Computed values

L12 Pt3Sn, at 2 GPa / PET-OMAD-S (machine-learned potential) / volume: 15.9 Å³ per atom [measured: Pt3Sn (Pm-3m) at ambient pressure: volume = 16.00 Å³/atom (diffraction)]